DFT results

Within HSE06 hybrid DFT, CsAg3Br4 (space group Pm-3m, cubic) is found to have a calculated band gap of 2.0 eV.

The (100) surface of MoIr2 (space group Pnma) (9.5 Å film) was studied in HSE06 hybrid DFT, where its calculated band gap equals 0.0 eV.

Within r2SCANh, Sb2O3 (space group Fd-3m) is found to have a calculated band gap of 4.3 eV. In the lab, Sb2O3 (Fd-3m) shows an optical gap of 4.0 eV (roughly, for indirect transitions, at an unstated temperature, by optical measurements).

Within HSE06 hybrid DFT, sillenite Bi25FeO40 (space group P23, cubic) is found to have a calculated band gap of 2.2 eV.

MgZr3NiIr2Al2 (space group Amm2, orthorhombic) was studied in r2SCAN meta-GGA, where its calculated band gap equals 0.0 eV.

Ba4Ta2O9 (space group P-3c1, trigonal) was studied in HSE06 hybrid DFT, where its calculated band gap equals 5.2 eV.

Within HSE06 hybrid DFT, MgCdSeS (space group P1, triclinic) is found to have a calculated band gap of 2.4 eV.

V4GeTe8 (space group F-43m, cubic) was studied in DFT (PBEsol), where its calculated band gap equals 0.0 eV.

Within r2SCAN+rVV10, CdGaAsO (space group P1, triclinic) is found to have a calculated band gap of 0.0 eV.

aluminum niobate (space group F-43m, cubic) was studied in DD-RSH-CAM, where its calculated band gap equals 9.5 eV.

BaAg2SnSe2S2 (space group C2) was studied in HSE06 hybrid DFT, where its calculated band gap equals 1.1 eV.

Within HSE06 hybrid DFT, HfIn14Sb15 (space group I-4, tetragonal) is found to have a calculated band gap of 0.0 eV.

Within DD-r2SCANH with spin-orbit coupling, columbite calcium metaniobate is found to have a calculated band gap of 6.2 eV.

Within HSE06 hybrid DFT, Ba3Sr4O7 (space group Immm, orthorhombic) is found to have a calculated band gap of 3.9 eV.

C13H9ClCu2N4 (space group P-1, triclinic) was studied in HSE06 hybrid DFT, where its calculated band gap equals 2.8 eV.

Within HSE06 hybrid DFT, TiH2S (space group R3m, rhombohedral) is found to have a calculated band gap of 0.0 eV.